| formula | symmetry | case | functional | remark | result | experimental value |
|---|---|---|---|---|---|---|
| PuCa₂SrTe₄ | P2/m, #10 | - | r²SCAN+rVV10 | - | energy above the convex hull 32 meV per atom; cohesive energy E_c 4.31 eV atom⁻¹; N(E_F) 0.26 per eV per atom; band value of the electronic specific heat coefficient 4.96 mJ/(mol K²); density ρ 5.76 g/cm^3; ΔE_f with SOC -1.766 eV atom⁻¹ | - |
| 32.5Y₂O₃-39.7ZrO₂-27.8HfO₂ glass (mol%) | - | - | r²SCAN+rVV10 | a learned potential made the glass | S_vib(300 K) 2.48 k_B per atom; phonon zero-point energy 63.5 meV per atom | - |
| monoclinic MnSb2S4 | C2/m | - | r²SCAN+rVV10 | - | vibrational entropy at 50 K 32.2 J/(mol K); vibrational entropy at 100 K 87.5 J/(mol K); vibrational entropy at 200 K 178.5 J/(mol K); vibrational entropy at 298 K 241.5 J/(mol K); vibrational entropy at 600 K 359.1 J/(mol K); vibrational entropy at 1000 K 447.3 J/(mol K) | - |
| Sn₇Cu₂Ba₃ | Cmmm, #65 | - | r2SCAN | - | energy above the convex hull 89 meV per atom; cohesive energy E_c 3.49 eV atom⁻¹; N(E_F) 0.40 per eV per atom; band value of the electronic specific heat coefficient 11.4 mJ/(mol K²); density ρ 6.66 g/cm^3; ΔE_f with SOC -0.436 eV atom⁻¹ | - |
| Ga₂BiSe₄ | P4/nnc, #126 | - | r²SCAN+rVV10 | - | C_v(50 K) 68.6 J/(mol K); C_v(100 K) 121.8 J/(mol K); C_v(200 K) 156.8 J/(mol K); C_v(298 K) 165.9 J/(mol K); C_v(600 K) 172.2 J/(mol K); C_v(1000 K) 173.6 J/(mol K) | - |
| Hf2MoC3 | P-3m1 | - | r2SCAN | - | energy above the convex hull 79 meV per atom; cohesive energy E_c 7.58 eV atom⁻¹; N(E_F) 0.21 per eV per atom; band value of the electronic specific heat coefficient 3.00 mJ/(mol K²); density ρ 11.6 g/cm^3; ΔE_f with SOC -0.708 eV atom⁻¹ | - |
| RhPd3Ge4 | Pm | - | r2SCAN | - | energy above the convex hull 0.0 meV per atom; cohesive energy E_c 4.63 eV atom⁻¹; N(E_F) 0.25 per eV per atom; band value of the electronic specific heat coefficient 4.64 mJ/(mol K²); density ρ 9.35 g/cm^3 | - |
| RuLaSi₃ | I4mm, #107 | - | r2SCAN | - | superconducting energy gap 0.17 meV; relative variation of the superconducting energy gap Δ 45 %; London penetration length 56 nm; superconducting coherence length 480 nm; renormalized Sommerfeld coefficient γ_0(1 + λ_ep) 6.7 mJ/(K² mol of formula units); N(E_F) for both spins 0.39 per eV per atom | Sommerfeld coefficient = 6.5 mJ/(mol K²) (at a low temperature, by relaxation calorimetry, on a polycrystal) |
| Pt₂W₃N | P4₁32, #213 | - | r2SCAN | - | energy above the convex hull 50 meV per atom; cohesive energy E_c 6.96 eV atom⁻¹; N(E_F) 0.22 per eV per atom; band value of the electronic specific heat coefficient 3.18 mJ/(mol K²); density ρ 19.64 g/cm^3; ΔE_f with SOC -0.258 eV atom⁻¹ | - |
| CrRu3 | Pmmn | (001) surface, 4.6 Å film | PBEsol+DMFT | - | linear specific heat coefficient γ 15.224 mJ/(mol K²) | - |
| IrRhCa | Cmcm, #63 | - | r²SCAN, harmonic, at constant volume | - | r²SCAN-calculated harmonic lattice heat capacity C_v at 298 K 71.1 J/(mol K) | - |
| CuAl2-type Ta2Ni | I4/mcm | - | PBEsol+DMFT | - | linear specific heat coefficient γ 8.160 mJ/(mol K²) | - |
| ThNaKF₆ | P3̄, #147 | - | r2SCAN | - | vibrational entropy at 50 K 21.6 J/(mol K); vibrational entropy at 100 K 73.8 J/(mol K); vibrational entropy at 200 K 176.4 J/(mol K); vibrational entropy at 298 K 252.0 J/(mol K); vibrational entropy at 600 K 399.6 J/(mol K); vibrational entropy at 1000 K 513.0 J/(mol K) | - |
| A15 niobium-germanium (Nb3Ge) | Pm3̄n, #223 | - | PBEsol+DMFT | - | linear specific heat coefficient γ 17.676 mJ/(mol K²) | Sommerfeld coefficient = 30 mJ/(mol K²) (crystalline, heat capacity) |
| Pd₂Au | Immm, #71 | - | PBEsol+DMFT | - | linear specific heat coefficient γ 10.314 mJ/(mol K²) | - |
| AlScYLaO₆ | P4₂, #77 | - | a learned potential, harmonic, at constant volume, without any electrons' part, on a structure that the potential relaxed and DFT didn't | - | harmonic heat capacity at 298 K by a learned potential 189 J/(mol K) | - |
| CrV₃ | Fm3̄m, #225 | - | PBEsol | - | average linear thermal expansion coefficient at 300 K 7.616 ppm/°C; average Grüneisen parameter at 300 K 1.571; heat capacity C_p at 300 K 95.32 J/(mol K); standard entropy at 298.15 K 106.44 J/(mol K) | - |
| 77.3ZrO₂-22.7Al₂O₃ glass (mol%) | - | - | r²SCAN+rVV10 | a learned potential made the glass | S_vib(300 K) 2.03 k_B per atom; phonon zero-point energy 75.9 meV per atom | - |
| InIrTiMg | F4̄3m, #216 | - | PET-OMAD-S (machine-learned potential) | - | lowest q = 0 optical phonon frequency ν_opt (minus sign if imaginary) 138.7 cm⁻¹; average linear thermal expansion coefficient at 300 K 11.71 ppm/°C; average Grüneisen parameter at 300 K 2.160; heat capacity C_p at 300 K 94.44 J/(mol K); standard entropy at 298.15 K 131.92 J/(mol K) | - |
| Nb₂Sr₂O₅N | P4/mmm, #123 | - | r2SCAN | - | energy above the convex hull 13 meV per atom; cohesive energy E_c 6.39 eV atom⁻¹; N(E_F) 0.19 per eV per atom; band value of the electronic specific heat coefficient 4.6 mJ/(mol K²); density ρ 5.74 g/cm^3 | - |
| NbAg₃S₄ | P4̄3m, #215 | - | r²SCAN+rVV10 | - | vibrational entropy at 50 K 56.0 J/(mol K); vibrational entropy at 100 K 118.4 J/(mol K); vibrational entropy at 200 K 216.8 J/(mol K); vibrational entropy at 298 K 286.4 J/(mol K); vibrational entropy at 600 K 419.2 J/(mol K); vibrational entropy at 1000 K 519.2 J/(mol K) | - |
| Ti5CuGa3 | P63/mcm | - | r2SCAN | - | energy above the convex hull 43 meV per atom; cohesive energy E_c 4.39 eV atom⁻¹; N(E_F) 0.73 per eV per atom; band value of the electronic specific heat coefficient 15.48 mJ/(mol K²); density ρ 6.07 g/cm^3 | - |
| W₂TaB | Pmmn, #59 | - | r²SCAN, harmonic | - | phonon entropy at 298 K calculated with r2SCAN 101.2 J/(mol K); highest Γ-point phonon frequency without LO-TO splitting (r2SCAN) 624 cm⁻¹; max. imag. phonon freq. (r2SCAN, listed as negative, 0 if none) 0 cm⁻¹; r2SCAN frequency of the lowest optical mode at Γ (negative values denote imaginary frequencies) 49 cm⁻¹; average phonon frequency (r2SCAN) 273 cm⁻¹; r2SCAN ZPE 50.7 meV per atom | - |
| AgNiMg₄La₂ | Amm2, #38 | - | r2SCAN | - | energy above the convex hull 9 meV per atom; cohesive energy E_c 2.99 eV atom⁻¹; N(E_F) 0.49 per eV per atom; band value of the electronic specific heat coefficient 9.12 mJ/(mol K²); density ρ 4.70 g/cm^3 | - |
| Ni₄Pa₃Si₄ | Immm, #71 | - | r2SCAN | - | energy above the convex hull 0.0 meV per atom; cohesive energy E_c 5.89 eV atom⁻¹; N(E_F) 0.76 per eV per atom; band value of the electronic specific heat coefficient 19.6 mJ/(mol K²); density ρ 9.63 g/cm^3; ΔE_f with SOC -0.791 eV atom⁻¹ | - |
| Sc₂Si₃ | Fdd2, #43 | - | r2SCAN | - | energy above the convex hull 87 meV per atom; cohesive energy E_c 5.02 eV atom⁻¹; N(E_F) 0.33 per eV per atom; band value of the electronic specific heat coefficient 3.90 mJ/(mol K²); density ρ 3.50 g/cm^3 | - |
| YSrNaH₆ | P3, #143 | temperature: 600 | self-consistent phonons (a learned potential corrected by r²SCAN, on DFT's structure as the potential relaxed it when warm) | - | vibrational entropy at 600 K from SCPH with an r2SCAN-corrected machine-learning potential 227.7 J/(mol K); dynamical stabilization temperature (SCPH, r2SCAN-corrected potential) 0.0 K; σ^A (600 K, SCPH, r2SCAN-corrected MLIP, no zero-point motion) 0.37 | - |
| Cu₃CoCd₄ | P4/mmm, #123 | - | PBEsol+DMFT | - | linear specific heat coefficient γ 23.224 mJ/(mol K²) | - |
| IrTaO4 | I41md | - | r2SCAN | - | vibrational entropy at 50 K 7.2 J/(mol K); vibrational entropy at 100 K 27.6 J/(mol K); vibrational entropy at 200 K 72.0 J/(mol K); vibrational entropy at 298 K 111.0 J/(mol K); vibrational entropy at 600 K 198.6 J/(mol K); vibrational entropy at 1000 K 270.6 J/(mol K) | - |
| Ga₄YCa₃ | P4/mmm, #123 | - | r2SCAN | - | energy above the convex hull 69 meV per atom; cohesive energy E_c 3.24 eV atom⁻¹; N(E_F) 0.47 per eV per atom; band value of the electronic specific heat coefficient 8.96 mJ/(mol K²); density ρ 4.25 g/cm^3 | - |
| Ag₃GeP₇ | P2₁/m, #11 | - | r2SCAN | - | vibrational entropy at 50 K 37 J/(mol K); vibrational entropy at 100 K 107 J/(mol K); vibrational entropy at 200 K 227 J/(mol K); vibrational entropy at 298 K 317 J/(mol K); vibrational entropy at 600 K 495 J/(mol K); vibrational entropy at 1000 K 632 J/(mol K) | - |
| Ru₂TiP₂ | I4/mmm, #139 | - | PBEsol+DMFT | - | linear specific heat coefficient γ 7.245 mJ/(mol K²) | - |